- C10H7F2N2O (P-1, 44 atoms per cell, 291 K, diffraction): conventional cell volume (experimental) 418.4 Å³, or 9.51 Å³ per atom
- CaSi2 (6R polytype, R-3m, hexagonal axes, 18 atoms per cell, hexagonal setting, powder X-ray diffraction with LaB6 standard): conventional cell volume (experimental) 394.8 Å³, or 21.93 Å³ per atom
- CuAl2O4 (Fd-3m, Z = 8, 300 K, joint neutron and X-ray powder diffraction refinement): conventional cell volume (experimental) 526.9 Å³, or 9.41 Å³ per atom
- CuSiO3 (orthorhombic, CuGeO3 type, Pmma, Z = 2, powder, standard setting, X-ray diffraction): conventional cell volume (experimental) 115.2 Å³, or 11.52 Å³ per atom
- K2PdCl4 (P4/mmm, 7 atoms per cell, diffraction): conventional cell volume (experimental) 203.8 Å³, or 29.11 Å³ per atom
- V2AlC (P63/mmc, Z = 2): conventional cell volume (experimental) 96.69 Å³, or 12.09 Å³ per atom
- BN (hexagonal, P63/mmc, 4 atoms per cell, 293 K): conventional cell volume (experimental) 36.5 Å³, or 9.13 Å³ per atom
- SrZrO3 (Pnma, 20 atoms per cell, powder X-ray diffraction): conventional cell volume (experimental) 276.8 Å³, or 13.84 Å³ per atom
- Cu2ZnSnS4 (I-42m, Z = 2, powder X-ray diffraction): conventional cell volume (experimental) 319.9 Å³, or 19.99 Å³ per atom
- Mn2SnO4 (spinel, Fd-3m, 56 atoms per cell, single crystal): conventional cell volume (experimental) 700.2 Å³, or 12.50 Å³ per atom
- BeTe (zinc blende, F-43m, 8 atoms per cell, 298 K): conventional cell volume (experimental) 177.7 Å³, or 22.22 Å³ per atom
- Pr2O3 (A-type (hexagonal La2O3 type), P-3m1, Z = 1): conventional cell volume (experimental) 77.02 Å³, or 15.40 Å³ per atom
- Sn2Rh (I4/mcm, 12 atoms per cell, diffraction): conventional cell volume (experimental) 232.4 Å³, or 19.37 Å³ per atom
- BaSnO3 (cubic perovskite, Pm-3m, Z = 1, XRD): conventional cell volume (experimental) 69.88 Å³, or 13.98 Å³ per atom
- Ho2Sn2O7 (cubic pyrochlore, Fd-3m, 88 atoms per cell, 290 K, powder neutron diffraction): conventional cell volume (experimental) 1119 Å³, or 12.71 Å³ per atom
- PtS2 (CdI2 type (C6), P-3m1, Z = 1): conventional cell volume (experimental) 54.48 Å³, or 18.16 Å³ per atom
- ScH11Br2O6 (P-1, 40 atoms per cell, 293 K, diffraction): conventional cell volume (experimental) 468.3 Å³, or 11.71 Å³ per atom
- BaTlVO4 (Pnma, 28 atoms per cell, diffraction): conventional cell volume (experimental) 483.1 Å³, or 17.25 Å³ per atom
- Rb3Nb2AsSe11 (Cc, 68 atoms per cell, diffraction): conventional cell volume (experimental) 1980 Å³, or 29.12 Å³ per atom
- HfNiSn (half-Heusler, MgAgAs type, F-43m, 12 atoms per cell): conventional cell volume (experimental) 224.8 Å³, or 18.73 Å³ per atom
- P10Au7I (P-31m, 18 atoms per cell, diffraction): conventional cell volume (experimental) 367.9 Å³, or 20.44 Å³ per atom
- ZnAgPS4 (Pna21, Z = 4, diffraction): conventional cell volume (experimental) 576.6 Å³, or 20.59 Å³ per atom
- NbO (Pm-3m, Z = 3, X-ray diffraction): conventional cell volume (experimental) 74.67 Å³, or 12.45 Å³ per atom
- PrFeO3 (Pnma, Z = 4, powder XRD): conventional cell volume (experimental) 238 Å³, or 11.90 Å³ per atom